[r2SCAN+rVV10] C30H28F4N12O6 [P-1]: H–O nearest-neighbor distance = 0.99 Å, C–H nearest-neighbor distance = 1.08 Å, C–O nearest-neighbor distance = 1.22 Å, C–N nearest-neighbor distance = 1.32 Å, nearest-neighbour spacing d(C–C) = 1.33 Å, C–F nearest-neighbor distance = 1.35 Å
[r2SCAN with spin–orbit coupling] MgSnSb2 [I-42d], electrons (remark: The undoped crystal's own electrons and holes change the coefficient by 10 μV/K or more up to 10¹⁸ per cm³ at 900 K, and the second set's often at heavier doping and lower temperature too. Those values hang on the gap, and on giving electrons and holes the same relaxation time. r2SCAN usually makes a gap too narrow. HSE06 gives these bands a gap of 0.85 eV): max. power factor/τ (T = 300 K) = 15 ×10¹⁰ W/(m K² s), max. power factor/τ (T = 600 K) = 43 ×10¹⁰ W/(m K² s), max. power factor/τ (T = 900 K) = 65 ×10¹⁰ W/(m K² s)
[r2SCAN with HSE06 band edges] MgZnSeS [P3m1], Li on Zn's site: unpaired-spin count for q = +1 = 0.00, unpaired-spin count for q = 0 = 1, unpaired-spin count for q = -1 = 0.00
[r2SCAN+rVV10 with HSE06 band edges] beryllium telluride (111)B/rhombohedral indium monoselenide (0001) interface: VBO (film relative to the substrate) = 1.05 eV, CBO (film relative to the substrate) = 2.31 eV
[DFT (r2SCAN)] CrO5Pa [C2, No. 5]: average electron effective mass = 5.20 m_e
[DFT (r2SCAN)] CSeTe2Y4 [P2/m, No. 10]: carbon electric field gradient (Vzz) = -0.45 ×10²¹ V/m², carbon electric field gradient (EFG) asymmetry parameter = 0.05, selenium electric field gradient (Vzz) = -3.13 ×10²¹ V/m², selenium electric field gradient (EFG) asymmetry parameter = 0.86
[DFT (r2SCAN)] low quartz (silicon(IV) oxide): Si RMS displacement per axis at 298 K = 0.075 Å, O RMS displacement per axis at 298 K = 0.105 Å
[r2SCAN+rVV10] C6H7NO3S [P21/c, No. 14]: mean Bader atomic volume of carbon = 10.2 Å³, mean Bader atomic volume of hydrogen = 4.5 Å³, mean Bader atomic volume of oxygen = 17.5 Å³, mean Bader atomic volume of nitrogen = 13.3 Å³, mean Bader atomic volume of sulfur = 5.0 Å³
[DFT (r2SCAN)] CuN2Ti4Zn [P-6m2, No. 187]: 2p orbital population per N atom (occupied states) = 4.1, occupied N 2p band center relative to the Fermi level = -5.57 eV
[DFT (r2SCAN)] NiPd2Si8Ti5 [Pm, No. 6], (001)-plane biaxial strain: -2%: average volume per atom = 14 Å3/atom
[DFT (r2SCAN)] magnesium carbodiimide (MgCN2) [R-3m, No. 166], neutral Mg monovacancy, Mg-rich: formation energy before relaxation = 8.19 eV
[DFT (r2SCAN)] La3O7Tc [Cmcm, No. 63]: density-of-states mass of conduction electrons = 6.6 m_e, conduction band effective density of states Nc at 300 K = 4.2e+20 cm^-3, gap to the next-higher conduction band in the same spin channel = 0.73 eV, mh* = 5.4 m_e, m*_DOS,h = 5.6 m_e, Nv at 300 K = 3.3e+20 cm^-3
[r2SCAN shifted to the HSE06 gap] CaO8P2Si [P-3, No. 147]: static refractive index n(0) = 1.66, high-frequency relative permittivity = 2.77, 589 nm refractive index = 1.67, long-wavelength birefringence = 0.007, birefringence value (Δn) at λ = 589 nm = 0.007, constringence = 84
[DFT (r2SCAN)] Co3GeMn2 [P-3m1, No. 164]: germanium electric field gradient (Vzz) = 0.12 ×10²¹ V/m², germanium electric field gradient (EFG) asymmetry parameter = 0.00, abs(CQ) for Ge = 0.580 MHz, position of the highest-frequency peak in the germanium NQR spectrum = 0.097 MHz
[r2SCAN+rVV10] C3H9Cl2PPt [P21/c, No. 14]: average volume per atom = 12 Å3/atom [expt.: volume = 12.46 Å³/atom (293 K, diffraction)]
[rSCAN] ordered CaS0.5Se0.5 [R-3m, No. 166], (0001)-plane biaxial strain: +1.5%: theoretical direct gap Eg,dir = 3.435 eV
[DFT (r2SCAN)] EuClF [P4/nmm]: vibrational free energy F_vib at T = 50 K = 31 meV/atom, vibrational free energy F_vib at T = 100 K = 27 meV/atom, vibrational free energy F_vib at T = 200 K = 8 meV/atom, vibrational free energy F_vib at T = 298 K = -22 meV/atom, vibrational free energy F_vib at T = 600 K = -156 meV/atom, vibrational free energy F_vib at T = 1000 K = -394 meV/atom
[DFT (r2SCAN)] AuGaMgSe3 [Cm, No. 8]: heat of formation = -0.7 eV per atom
[GW (G0W0@PBEsol)] Ge2O3 [R-3, No. 148], nanosheet, 1L: theoretical direct gap Eg,dir = 6.444 eV
[HSE06 with spin–orbit coupling] AgPt2S4 [P2/m]: intrinsic Seebeck coefficient at 600 K = -407 μV/K, intrinsic Seebeck coefficient at 900 K = -343 μV/K
[r2SCAN with HSE06 band edges] AsCuGeS [R3m, No. 160], Cu-on-Ge antisite, growth conditions most conducive to defect formation (remark: further charges may be stable): E_form (EF at midgap) = 1.39 eV
[DFT (r2SCAN)] Ti3Sn [I4/mmm]: heat of formation = -0.3 eV per atom
[r2SCAN with HSE06 band edges] beta-hafnium molybdate [C2/c, No. 15], Hf-site Al: (3+/2+) thermodynamic transition level below the conduction band edge = 4.15 eV, (2+/+) thermodynamic transition level above the valence band edge = 1.16 eV, (2+/+) thermodynamic transition level below the conduction band edge = 3.22 eV, (+/-) thermodynamic transition level above the valence band edge = 1.42 eV, (+/-) thermodynamic transition level below the conduction band edge = 2.96 eV
[DFT (r2SCAN)] MoRh [P4/mmm]: average QTAIM charge of Mo = 0.68 e, average QTAIM charge of Rh = -0.68 e
[AM05] AgCdZr2 [P4/mmm, No. 123]: average DOS within approximately ±0.2 eV of the Fermi level = 0.924 states/eV per atom, Fermi velocity averaged over the Fermi surface = 4.239 10⁵ m/s
[DFT (r2SCAN)] CuSn [Cmcm]: mass density = 8.31 g/cm^3, cohesion energy = 3.48 eV per atom, DOS at EF = 0.31 per eV per atom
[r2SCAN with spin–orbit coupling] F2HNO3Xe [Pnma, No. 62]: spin splitting of the valence band = 0.00 meV, valence-band spin-splitting coefficient α = 0.00 eV Å, spin splitting of the conduction band = 0.00 meV, spin-splitting strength α in the conduction band = 0.00 eV Å
[DFT (r2SCAN)] V2NiRh9 [P4/mmm]: density of states at the Fermi energy = 0.89 per eV per atom
[DFT (r2SCAN)] AlIrLiNb [P-42m, No. 111]: average DOS within approximately ±0.4 eV of the Fermi level = 0.197 states/eV per atom, relative energy E_rel (reference: F-43m ordering) = 139.2 meV/atom
[r2SCAN+rVV10] C12H12Cl4N2O4 [C2/c]: energy above the convex hull = 303 meV/atom, cohesion energy = 4.63 eV per atom, mass density = 1.81 g/cm^3
[DFT (r2SCAN)] FeNiSn2Ti2 [P-4m2, No. 115] (remark: the magnetic order is undecided): magnetic moment = 0.0 μB per atom
[DFT (r2SCAN)] Al6Au12Mg [R-3, No. 148]: mean Bader atomic volume of magnesium = 6.2 Å³, mean Bader atomic volume of gold = 23.6 Å³, mean Bader atomic volume of aluminum = 7.1 Å³